Simulation summary

We ran r²SCAN+rVV10 on Ba3PdP [P2_1/c] and found that its P-site Vzz is 1.12 ×10²¹ V/m² and its electric field gradient asymmetry η at the phosphorus nucleus is 0.90.
We ran r²SCAN+U shifted to the HSE06 gap on Ba3GdFe2O9 [P3m1] and found that its calculated onset energy in excess of the band gap Eg is 0.03 eV, its direct absorption onset at α = 10 μm⁻¹ is 0.94 eV, its direct optical absorption coefficient α at λ = 589 nm is 9.0 per μm and its maximum theoretical PV efficiency for a 0.5-micrometer-thick absorber (direct absorption only) is 26.3 %.
When K2In2GeO6 [C2/m] is calculated with r2SCAN meta-GGA, the r²SCAN energy gap without spin-orbit interaction is 2.97 eV.
When MgMoTeO6 [P2_12_12] is calculated with r²SCAN+rVV10, the bulk modulus K is 68 GPa.
When KMn(HCO2)3 [C2/c] is calculated with r²SCAN+U, the electron DOS effective mass is 13 m_e, the Nc at room temperature is 1.2e+21 per cm³, the energy of the next same-spin conduction band above the lowest conduction band is 0.01 eV, the hole effective mass is 27 m_e, the mdh* is 15 m_e and the effective density of states in the valence band at room temperature is 1.5e+21 per cm³.
We ran r²SCAN shifted to the HSE06 gap on hexagonal BaF2 and found that its refractive index n (λ → ∞) is 1.59, its ion-clamped dielectric constant is 2.52, its real part of the complex refractive index at 589 nm is 1.60, its birefringence Δn at long wavelengths is 0.028, its 589 nm birefringence is 0.029 and its Abbe coefficient is 88. Experimentally, BaF2 (fluorite, Fm-3m) has an electronic permittivity of 2.15 (298 K). Experimentally, BaF2 (phase not stated) has a refractive index of 1.475 (at 589 nm, 8-coordinate polymorph).
When the Nb2Co3Ge (11-20) surface [P6_3/mmc] is calculated with r2SCAN meta-GGA, the workfunction is 4.32 eV.
We ran r²SCAN shifted to the HSE06 gap on Gd4Al4O11 [Pm] and found that its calculated onset energy in excess of the band gap Eg is 0.13 eV, its direct absorption onset at α = 10 μm⁻¹ is 2.99 eV, its direct optical absorption coefficient α at λ = 589 nm is 0.00 per μm and its maximum theoretical PV efficiency for a 0.5-micrometer-thick absorber (direct absorption only) is 11.1 %.
When NaLa2NbO6 [R3] is calculated with r2SCAN meta-GGA, the atomic volume is 14.1 Å^3/atom.
We ran HSE06 hybrid DFT on Sr6GeO8 [Fm-3m] and found that its ion-clamped dielectric constant is 3.22, its RI is 1.79, its birefringence magnitude is 0.000, its electronic zero-frequency reflectivity R(0) is 0.081 and its optical polarizability is 25.5 Å³ per formula unit.
When ordered Cs0.5Rb0.5K0.5Na0.5S [Pmm2] is calculated with HSE06 hybrid DFT (remark: doubtful: it includes the strain energy of another functional's geometry), the energy relative to the composition-weighted average of CsRbNa2S2 and CsRbK2S2 in their P4mm forms is 30.39 meV per atom.
When AgAuAl [Cmcm] is calculated with r2SCAN meta-GGA, the atomic volume is 16.6 Å^3/atom.
When BaIn6 [P4/nbm] is calculated with r2SCAN meta-GGA, the unscreened plasma energy of the conduction electrons is 3.66 eV, the minimum Drude plasma frequency over polarization directions is 2.40 eV, the energy of the lowest-lying plasmon is 10.50 eV, the plasmonic FOM (−Re ε/Im ε) at 633 nm is 0.11, the αs (opaque sample) is 35 % and the visible light transmission (VLT) through a 10 nm film is 14 %.
We ran r²SCAN+rVV10 on C11H15Cl2NO6 [P-1] and found that its mean net atomic charge of C from Bader analysis is 0.52 e, its mean net atomic charge of H from Bader analysis is 0.20 e, its mean net atomic charge of O from Bader analysis is -1.19 e, its mean net atomic charge of N from Bader analysis is -1.11 e and its mean net atomic charge of Cl from Bader analysis is -0.24 e.
When Co2RuInN [P4/mmm] is calculated with r2SCAN meta-GGA, the plasma frequency is 2.18 eV, the rms band velocity at the Fermi level is 2.45 ×10⁵ m/s, the bulk resistivity × electron mean free path is 28.5 ×10⁻¹⁶ Ω m², the ωp,min is 1.98 eV, the highest plasma frequency ωp in any direction is 2.27 eV and the ρ × λ (best axis) is 27.7 ×10⁻¹⁶ Ω m².
When AuCd-type MoPt is calculated with r2SCAN meta-GGA, the lattice constant b is 2.730 Å. In experiments on it, a = 4.475, b = 2.729, c = 4.914 Å (on the paper's own axes).
When the v_{O} defect in Ruddlesden–Popper NaNdTiO4 [P4/nmm] (site 2c at 0.25 0.25 0.91, in the growth that favours it most) is calculated with r²SCAN with HSE06 band edges (remark: The perfect crystal gains by a distortion that a defect or a carrier set off in another calculation, so it is probably unstable at 0 K, and these numbers are for the undistorted form), the defect formation energy at the valence band maximum (q = +2) is -6.05 eV, the defect formation energy at the valence band maximum (q = +1) is -2.50 eV and the defect formation energy at the valence band maximum (q = 0) is 1.25 eV.
We ran HSE06 hybrid DFT on the W_{Si} defect in orthorhombic BeSiN2 [Pna2_1] (1 in 16) and found that its calculated max. energy gap near EF is 2.590 eV, its calculated HOMO-LUMO gap is 2.373 eV and its net μ_spin per cell is 2 μ_B.
When rosiaite-type CaSb2O6 (at 300 K) is calculated with r2SCAN meta-GGA, the lattice component of thermal conductivity (κl) is 13 W m⁻¹ K⁻¹, the κ_lat without phonon-isotope scattering is 13 W m⁻¹ K⁻¹, the lattice thermal conductivity at a grain size of 100 nm is 8.3 W m⁻¹ K⁻¹, the thermal diffusivity of the lattice is 5.8 mm²/s, the heat capacity at constant volume (Cv) is 2.27 MJ/(m³ K) and the mode-heat-capacity-weighted average anharmonic linewidth as a percentage of frequency is 0.85.
When D022 NbAl3 is calculated with DFT-LDA, the atomic volume is 15.3 Å^3/atom.
When Ba2Pt6BSb [R-3m] is calculated with r2SCAN meta-GGA, the 5s orbital population per Sb atom (occupied states) is 1.6, the occupied Sb 5s band centre relative to EF is -10.66 eV, the 5p orbital population per Sb atom (occupied states) is 3.6 and the occupied Sb 5p band centre relative to EF is -4.33 eV.
When Cs3PbMn2Cl9 [P-3m1] is calculated with r²SCAN+U+rVV10, the energy above hull (E_hull) is 10 meV per atom, the ρ_calc is 3.94 g/cm^3 and the E_form (SOC) is -1.881 eV per atom.
We ran r²SCAN with HSE06 band edges on the Pm_{Zn} defect in ZnBe2S3 [Fdd2] (remark: further charges may be stable; 4f levels left out) and found that its (0/+1) defect level above the top of the valence band is 3.21 eV and its donor ionization energy (0/+1) is 0.90 eV.
When CaMgPH [R-3m] (-1% biaxial strain in the (0001) plane) is calculated with HSE06 hybrid DFT, the calculated Eg (direct) is 3.146 eV, the hole effective mass (harmonic mean over directions) is 0.410 m_e, the strain-induced change in total energy is 1.689 meV per atom and the direction-averaged in-plane stress σip (positive for tension) is -1.392 GPa.